NaZnSb [P4/nmm], biaxial ε_∥ = +2%, (001) plane by PBEsol -> V/N 24.4 Å^3/atom; vs lab value: unstrained NaZnSb (P4/nmm): volume = 24.61 Å³/atom (diffraction)
ZrMn₂Fe₄Ga₆ [Immm] by r2SCAN -> heat of formation -0.27 eV/atom
In₂GaAs₃ [P3̄m1] by RPBE+D3 -> calculated E_gap 0.00 eV
BN [F4̄3m] by PW91 -> harmonic mean of the directional hole effective masses 0.525 mₑ
NaCl-type NaBr, external pressure of 6 GPa by PBEsol (remark: without LO-TO splitting) -> highest Γ-point phonon frequency 206 cm-1; vs lab value: NaBr (Fm-3m): highest zone-centre phonon = 135 cm⁻¹ (film, far-infrared transmission)
sphalerite-type CdTe, +3% [001] uniaxial strain by PBEsol -> Poisson's ratio ν_H in the Hill approximation 0.344, aggregate compressional wave velocity V_P 3.205 km/s, transverse sound velocity v_t of the polycrystalline aggregate 1.562 km/s, Debye temperature (elastic) 160.4 K; vs lab value: unstrained CdTe (F-43m): Debye temperature = 164 K (from elastic constants); unstrained CdTe (zincblende, F-43m): Poisson's ratio = 0.41, longitudinal speed of sound = 3.4 km/s (300 K), transverse speed of sound = 1.7 km/s (300 K)
Ra₃Ba [Pm3̄m] by PBEsol with the coupling to phonons -> Sommerfeld coefficient 16.32 mJ/(mol K²)
MoAlB [C2/c] by PBEsol -> length of lattice vector a 3.189 Å, unit cell dimension b 13.98 Å, c 3.092 Å
HfTiN [Cmmm], -1% [100] uniaxial strain by optB88-vdW -> V/N 13.8 Å^3/atom
YAuSi [P6̄m2] by r2SCAN -> lowest principal value of ρ_e-ph at 300 K from the r2SCAN functional 29.58 μΩ cm, maximum-to-minimum directional resistivity ratio from the r²SCAN functional 1.28, r2SCAN electron-phonon resistivity at 77 K in the Ziman approximation 5.62 μΩ cm, phonon-limited (1/ρ)(dρ/dT) at T = 300 K from r2SCAN 0.36 % per K, electron transport lifetime τ_tr at 300 K (Drude model, r2SCAN) 7.4 fs, intraband plasma energy at the r2SCAN level 4.56 eV
CaGeN₂ [P2₁2₁2₁] by LDA -> crystallographic density D_x 4.69 g/cm3
rock-salt BaS, biaxial ε_∥ = -2.4%, (110) plane by PBE+D3 -> lowest zone-center optical phonon frequency (negative if imaginary) 137.8 cm-1, one-third of the trace of the high-frequency dielectric tensor 4.890, n_∞ (orientational average) 2.211; vs lab value: unstrained BaS (Fm-3m): refractive index = 2.155 (at 589 nm, 298 K); unstrained BaS (rock-salt, Fm-3m): electronic permittivity = 4.64
MgMn₄Te₅ [Cmcm] by r2SCAN+rVV10 -> crystallographic density D_x 5.98 g/cm3, cohesive energy of the solid 3.46 eV/atom
ScTe4 [P4/mcc] by PBEsol with the coupling to phonons -> Sommerfeld coefficient 5.68 mJ/(mol K²)
Rb₄RaSrAg₂ [R3m] by PBEsol -> ω_ln 5.0 meV, electron–phonon coupling constant times mean square phonon energy 7 meV²
Ar₂BiMoF₆ [Fm3̄m] by r2SCAN+U (remark: the magnetic order is undecided) -> largest atomic magnetic moment 1.80 μB, magnetization 0.00 T, min(E_non-FM) − E_FM 0.0 meV per magnetic atom
half-Heusler TiCoSb [F-43m] by r2SCAN -> V/N 16.7 Å^3/atom
NbC [P6̄m2], with the lattice vectors of NbN by SevenNet-l3i5 (machine-learned potential) (remark: without LO-TO splitting) -> highest Γ-point phonon frequency 570 cm-1; vs lab value: unstrained NbC (Fm-3m): zone-centre TO phonon = 17 THz (zone-centre optical mode, TO and LO not distinguished)
MoS₃Cl [C2] by r2SCAN+D4 -> crystallographic density D_x 3.67 g/cm3, energy relative to the most stable decomposition products 172 meV/atom
RbGa₃As₃ [Pm3̄n] by the learned potential PET-MAD, at its own relaxed structure and not DFT's -> mean atomic volume of the MLFF-optimized structure 25.70 Å^3/atom, formation energy ΔE_f with structures relaxed and evaluated by a machine-learned interatomic potential -0.408 eV/atom, energy relative to competing phases from a machine-learning potential at its own optimized geometries 87 meV/atom
CeRuSn [C2/m] by PBEsol with the coupling to phonons -> Sommerfeld coefficient 5.92 mJ/(mol K²)
LiBaBr3 [Cmcm] by r2SCAN+rVV10 -> crystallographic density D_x 4.49 g/cm3, energy relative to the most stable decomposition products 22 meV/atom, cohesive energy of the solid 3.87 eV/atom
AlBNAs [R3m], external pressure of 4 GPa by HSE06 -> calculated lowest direct bandgap 1.577 eV
(C₄H₆ON₃)(HSO₄) [Cc] by r2SCAN+D4 -> crystallographic density D_x 1.84 g/cm3, energy relative to the most stable decomposition products 96 meV/atom